Computed values

Compound	Space group	lab value	Method	Remark	Mean atomic volume [Å³/atom]
zinc-blende HgSe	F-43m	volume 28.07 Å³/atom (diffraction)	r2SCAN	-	29.6
Hf4AuC2Bi	P-6m2	-	r2SCAN	-	17.2
Sr2N2F	C2/c	-	HSE06	-	17.8
HgZnSe2	Pmn21	-	PBEsol	-	25.3
Cs2NaYAt6	Fm-3m	-	r²SCAN+rVV10	-	48.1
Zr3S2Se2Te2	C2/m	-	SCAN+rVV10	-	27.2
Ti3Te4	P63/m	-	r²SCAN+rVV10	-	26.5
YCuSn	P63mc	-	r2SCAN	-	21.5
Ba3Ga2SnSi	Imm2	-	r2SCAN	-	32.9
AgBiP2Se6	R-3	volume 25.30 Å³/atom (293 K, diffraction)	optB86b-vdW	-	25.5
A15 Ta3Ge	Pm-3n	-	r2SCAN	-	17.1
La4Ga2Pb3Ge3	C2	-	HSE06	-	27.4
Sr2Fe2Ge2N	C2/m	-	r2SCAN	-	19.6
Ba2LaTaO6	C2/m	-	r2SCAN	-	16.2
gadolinium ferroborate	P3121	volume 9.90 Å³/atom (90 K, diffraction)	r²SCAN+U	-	10.0
Mn4Fe3Ni	P-4m2	-	PBEsol	doubtful	10.5